Simulation summary

| formula | space group | case | functional | remark | result | lab value |
|---|---|---|---|---|---|---|
| ErAs(100)/ScVO4(110) | - | - | r2SCAN+rVV10 with HSE06 band edges | this method failed a lab check: a barrier's change between two metals on one substrate; 4f levels left out | n-type barrier height 0.372 eV; p-type barrier height 3.77 eV | - |
| Rb3Y3PaSe8 | R-3m | - | r2SCAN+rVV10 | - | E above hull 4 meV/atom; E_coh 4.89 eV/atom; mass density 4.76 g/cm³; E_form (SOC) -1.957 eV/atom | - |
| Co1 Ni2 Pt1 | Cm | - | r²SCAN | - | absolute value of the spin moment μS at the Co site (SOC included) 2.06 μ_B; absolute value of the spin moment μS at the Ni site (SOC included) 0.82 μ_B; absolute value of the spin moment μS at the Pt site (SOC included) 0.34 μ_B; total ms (with SOC) 3.73 μB per formula unit | - |
| Bi1 Mo1 O4 | Pnc2 | - | r2SCAN+U and HSE06 | - | maximum longitudinal piezoelectric stress coefficient 3.94 C/m2; maximum d33 over all directions 45.0 pC/N; max. shear d coefficient 103 pC/N; hydrostatic charge coefficient dh (absolute value) 26.2 pC/N; longitudinal piezoelectric g constant maximised over direction 85.1 mV m/N; (k_t²)_max 25.2 % | - |
| As4 Si1 Sn1 Zn2 | I-4 | - | MACE-MPA-0 (machine-learned potential) | - | volume 24.2 Å³/atom | - |
| Mg1 Pt7 | Fm-3m | Ag_Pt (next to 12 Pt), on 1 of 28 sublattice sites | DFT-LDA | doubtful: it includes the strain energy of another functional's geometry | ΔE_sub 0.59 eV | - |
| Ag3 Au1 Y2 | P4mm | - | r²SCAN | metallic, and in good metals electrons carry most of the heat | B/G 2.61; longitudinal sound velocity 3.80 km s⁻¹; shear-wave speed cs 1.91 km s⁻¹; average sound velocity 2.15 km s⁻¹; Debye characteristic temperature 231 K; minimal lattice thermal conductivity (k_min) 0.56 W/(m K) | - |
| At3 Ba4 H4 I1 | I4mm | - | PET-MAD-S 1.6 (machine-learned potential) | - | ΔHf -1.40 eV/atom | - |
| monoclinic zirconium(IV) oxide | P2_1/c | Hf_Zr–Ca_Zr | r²SCAN | the host may rearrange around Ca_Zr–Hf_Zr(0); the host may rearrange around Ca_Zr(0) | pairing energy (energy released on pairing) for (Ca_Zr-Hf_Zr)⁰ formed from Ca_Zr⁰ + Hf_Zr⁰ 0.01 eV | - |
| Ag1 Al1 Ba1 F6 | P312 | - | r2SCAN shifted to the HSE06 gap | - | E_onset (direct absorption, α = 1/μm) 6.44 eV; computed onset energy in excess of the band gap Eg 1.37 eV; E_onset (direct absorption, α = 10/μm) 8.30 eV; α_dir(589 nm) 0.00 per μm; ideal solar cell efficiency η (thickness L = 0.5 μm, direct absorption) 0.0 % | - |
| K3NaPt2O6 | C2/m | - | HSE | - | computed smallest direct band-gap energy Eg,dir 3.24 eV; computed band gap with SOC 3.09 eV; computed spin-orbit-corrected direct band-gap energy 3.25 eV | - |
| TiS | P63/mmc | -2.4% biaxial strain in the (10-10) plane, other dimensions held | HSE | without LO-TO splitting | ω_max(Γ) 393 cm^-1 | - |
| K2NiF4-type calcium orthosilicate | - | (100) biaxial strain, ε = -1% | PBE0 | - | computed energy band gap 6.92 eV | - |
| C2 Ge2 Hf1 Zr3 | P3m1 | - | r²SCAN | - | imaginary part of the interband dielectric function at 0.5 eV 37; imaginary part of the interband dielectric function at 0.75 eV 22; imaginary part of the interband dielectric function at 1 eV 19; imaginary part of the interband dielectric function at 1.25 eV 18; imaginary part of the interband dielectric function at 1.5 eV 19; imaginary part of the interband dielectric function at 2 eV 20 | - |
| Hf1 N4 V1 Zr2 | P2/m | constrained to the HfZr2TaN4 lattice | GGA-PBEsol | - | total magnetic moment per atom 0.15 μ_B/atom | - |
| Ni2 Sb1 Y1 | P6_3/mmc | - | r²SCAN | - | imaginary part of the interband dielectric function at 3 eV 9.8; imaginary part of the interband dielectric function at 5 eV 9.1 | - |
| SrZnNi2F8 | Cmmm | - | r2SCAN+U | - | size of the Zn NMR quadrupolar coupling CQ 10.3 MHz; frequency of the uppermost Zn NQR line 2.88 MHz; principal component of the electric field gradient at the nickel site -3.50 ×10²¹ V/m²; EFG asymmetry parameter η at the Ni site 0.12; size of the Ni NMR quadrupolar coupling CQ 13.7 MHz; frequency of the uppermost Ni NQR line 6.88 MHz | - |
| Al1 Bi1 Ir1 O6 | P-31c | - | r²SCAN | - | avg. on-site spring constant k of Bi 120 N/m; avg. on-site spring constant k of Al 271 N/m; avg. on-site spring constant k of Ir 747 N/m; avg. on-site spring constant k of O 215 N/m | - |
| Cd1 Mg1 Se4 Zn2 | R3m | - | r2SCAN+D3(BJ) | - | conduction-band effective mass 0.14 mₑ | - |
| wurtzite ZnO | P63mc | - | HSE | - | computed energy band gap 2.55 eV | band gap = 3.2 eV (wurtzite) |
| diindium trisulfide | Cc | - | r2SCAN+rVV10 | - | Bader volume averaged over In sites 18.9 Å3; Bader volume averaged over S sites 30.6 Å3 | - |
| Cr1 Fe1 O3 | R-3 | for T = 300 K | r2SCAN+U | - | cubic-to-harmonic force ratio in percent at classical thermal displacements 14; 100 × τ_4ph⁻¹/τ_total⁻¹ for heat-carrying modes 4; coherence contribution to lattice thermal conductivity in percent 2 | - |
| Zn5In2S8 | I-4m2 | - | r²SCAN | - | lattice thermal conductivity along the a axis at room temperature from the Boltzmann transport equation with r2SCAN 9.69 W/(m K); r2SCAN lattice thermal conductivity κL in the b direction at room temperature from the phonon Boltzmann equation 9.69 W/(m K); c-axis κ_lat at room temperature from first-principles Boltzmann transport (r²SCAN) 10.41 W/(m K); phonon mean free path at which the normalized cumulative κL reaches 0.5 (BTE with r2SCAN, T = 300 K) 153.0 nm; direction-averaged phonon thermal conductivity of the isotopically pure crystal at room temperature from the Boltzmann transport equation with r2SCAN 10.13 W/(m K); four-phonon scattering fraction for heat-carrying modes at room temperature from the Boltzmann transport equation with r2SCAN 10.1 % | - |
| Mg1 Rh1 Sn1 | P-62m | 119Sn Mössbauer spectrum | r²SCAN | - | Sn isomer shift relative to CaSnO3 or SnO2 1.78 mm/s; Sn quadrupole splitting -1.12 mm/s; principal component of the electric field gradient at the tin site 13.1 ×10²¹ V/m²; EFG asymmetry parameter η at the Sn site 0.40 | - |
| C2 Sn1 Zn1 Zr4 | P-6m2 | - | r²SCAN | - | mass density 6.755 g/cm³; mean nearest-neighbour distance 2.494 Å; a 3.350 Å; c 14.49 Å; avg. NN distance at the Zr site (3 neighbors) 2.307 Å | - |
| CsVIO6 | P312 | - | r²SCAN | - | total magnetic moment per atom 0.00 μ_B/atom | - |
| Ag5 Y1 Zn2 | Immm | - | r²SCAN | - | resistivity–mean free path product along the worst axis 15.1 ×10⁻¹⁶ Ω m² | - |
| La1 Ni1 O3 | I4/mcm | - | r2SCAN+U | - | plasma energy 2.95 eV; root-mean-square Fermi velocity 5.70 ×10⁵ m/s; product of resistivity and mean free path 33.7 ×10⁻¹⁶ Ω m²; lowest plasma frequency ωp 2.83 eV; Drude plasma energy (maximum over directions) 3.18 eV; ρ × λ (best axis) 28.9 ×10⁻¹⁶ Ω m² | - |
| Bi4 Pt1 Rh2 | Fdd2 | - | r²SCAN | - | mean atoms-in-molecules (AIM) charge on Rh -0.49 e; mean atoms-in-molecules (AIM) charge on Pt -0.77 e; mean atoms-in-molecules (AIM) charge on Bi 0.44 e | - |
| hexagonal zinc thioindate | P-3m1 | - | r2SCAN+rVV10 shifted to the HSE06 gap | - | refractive index in the long-wavelength limit 2.50; ε∞ 6.25; refractive index at 589 nm 2.61; optical birefringence (λ → ∞) 0.152; 589 nm birefringence 0.074; E_onset (direct absorption, α = 1/μm) 1.23 eV | ZnIn2S4 (R3m): refractive index = 2.5 (single crystal, at 480 nm, interference fringes at 10 micrometre wavelength); ZnIn2S4 (layered): electronic permittivity = 6 (in the basal plane, 300 K, infrared) |
| Hf4ZnC2As | P-6m2 | - | r²SCAN | - | imaginary part of the interband dielectric function at 3 eV 12; imaginary part of the interband dielectric function at 5 eV 9.0 | - |
| ScHf2Ni4Ge4 | Immm | - | r²SCAN | - | N(EF) 0.54 per eV per atom | - |